Simulation summary

According to optB88-vdW, HfZrSe4 in P21/m (remark: doubtful) has a directionally averaged hole effective mass (harmonic mean) of 0.307 m₀.

According to SevenNet-0+D3(BJ) (machine-learned potential), a 2D sheet of As2 Ge3 P4 Si3 in Cm (1 layer) has a cleaving energy of 0.40 J m-2.

At the r²SCAN level, Ti-site Hf in N3 Ti1 Zr2 in P-3m1 (1 in 4) shows a N(E) within ~0.4 eV of E<sub>F</sub> of 0.336 states/eV per atom.

According to r²SCAN+U+rVV10, CrCl<sub>2</sub>·2H<sub>2</sub>O in C2/m has a site magnetic moment (max.) of 3.11 μ_B, a volume magnetization μ<sub>0M</sub> of 0.00 T and an energetic preference for ferromagnetism over the lowest-lying alternative ordering of -8 meV per magnetic atom.

At the r²SCAN+rVV10 level, K2 P3 in Fmmm shows a calculated Kane energy E<sub>P</sub> of the lowest direct interband transition of 0.02 eV.

When unstrained Li (Im-3m) is measured, the volume is 21.05 Å³/atom (20 K, diffraction). According to WC, bcc elemental lithium (-1.5% biaxial strain in the (001) plane) has a V/N of 20.1 Å^3/atom.

At the GGA-PBEsol level, half-Heusler HfNiSi (at 4 GPa) shows a softest optical mode frequency at q = 0 (negative if unstable) of 254.8 cm-1, a κ<sub>l</sub>,avg (300 K) of 37.41 W/(m K) and a mean κ<sub>lat</sub> of the monoisotopic crystal at T = 300 K of 38.04 W/(m K).

According to r²SCAN, Mg2 Ru5 Sb1 Sn2 in R-3m has a crystal density of 9.72 g cm⁻³, a formation energy ΔE<sub>cp</sub> relative to the most competing phases of 14 meV/atom, an energy of cohesion of 4.59 eV per atom and a N(E<sub>F</sub>) of 0.53 per eV per atom.

According to r²SCAN+rVV10, Be1 Br1 N3 in C2/m (remark: without LO-TO splitting) has a highest-frequency Γ mode without LO–TO splitting of 2360 cm-1.

According to r²SCAN with spin-orbit coupling, Nb3 Pt4 Sn4 in Pmm2 has an average spin splitting at the Fermi level (r2SCAN) of 72 meV.

According to GGA-PBE, Mg1 Ni2 Y2 in Cmmm has a transport spin polarization (negative if minority spins dominate) of 0.0 %.

According to r²SCAN+rVV10, Rb2AuBr in Fm-3m has a V/N of 33.7 Å^3/atom.

According to HSE06+D3, Se4 Tl2 Zn1 in Fd-3m has a net magnetic moment μ of 0.00 μB per atom.

At the WC level, the (11-20) surface of Al1 I1 Li1 P1 in R3m (6.3 Å film) (remark: doubtful: the cells may differ in a second way, such as a distortion that only some of them made, so their differences needn't come from the stated change) shows a calculated direct gap E<sub>g</sub>,dir of 1.433 eV.

According to HSE, Ba4 Bi3 K1 O1 in I4/mcm has a calculated band-gap energy of 1.34 eV.

According to DD-r²SCANH with spin-orbit coupling, Li11 N5 Sr2 in Cmmm has a calculated band-gap energy of 2.35 eV.